DFT results

When ZrMnNiSi2 [I-4m2] is calculated with r2SCAN meta-GGA, the states at the Fermi level is 0.55 per eV per atom. We ran r2SCAN+rVV10 on the (111) face of pyrochlore La2Hf2O7 and found that its surface energy is 1.38 J/m². We ran HSE06 hybrid DFT on a C dopant on an O site in amorphous zirconium-oxygen (33.3 at.% Zr and 66.7 at.% O) (mean of the individual site values) (remark: this method missed its lab check; a learned potential made the glass) and found that its vertical level above valence band (charge +2 to +1) is 4.52 eV, its vertical level below conduction band (charge +2 to +1) is 0.64 eV, its vertical level above valence band (charge +1 to +2) is 1.66 eV, its vertical level below conduction band (charge +1 to +2) is 3.55 eV, its vertical level above valence band (charge +1 to 0) is 4.28 eV and its vertical level below conduction band (charge +1 to 0) is 0.93 eV. When Mg5Y3 [I4/mmm] is calculated with rev-vdW-DF2, the energy of formation is -0.09 eV per atom. When AuGeTe [P213] is calculated with r2SCAN meta-GGA, the bulk modulus is 78 GPa. When Sc4SnBi [Imma] is calculated with MACE-MPA-0 (machine-learned potential), the transverse speed of sound in a polycrystal is 2.357 km/s and the elastic Debye temperature is 268.9 K. When PbBi2O4 [P2_1] is calculated with optB86b-vdW, the energy of formation is -1.25 eV per atom. We ran r2SCAN+rVV10 on C18H34CoN4O14 [P-1] and found that its energy above hull is 94 meV/atom, its cohesive energy is 4.57 eV/atom and its density is 1.59 g/cm³. When CuCrTeO6 [P4_2nm] (at T = 300 K) is calculated with r2SCAN meta-GGA, the median free path (heat carriers) is 39 nm, the median speed (heat carriers) is 3.7 km/s and the median lifetime (heat carriers) is 9.1 ps. Experimentally, BaCu2GeS4 (P3121) has a band gap of 2.47 eV (powder). We ran r2SCAN with spin-orbit coupling on BaCu2GeS4 [P3_121] (structure from r2SCAN relaxation) and found that its calculated band gap is 1.43 eV. We ran r2SCAN meta-GGA on rhombohedral AlF3 and found that its bulk over shear modulus is 0.67, its longitudinal sound speed is 6.56 km/s, its transverse sound speed is 4.63 km/s, its mean sound speed is 5.02 km/s, its Debye temperature is 678 K and its minimum lattice thermal conductivity is 1.8 W/(m K). We ran r2SCAN meta-GGA on Zr2TiN [Immm] and found that its shear modulus is 78 GPa and its Young's modulus is 199 GPa.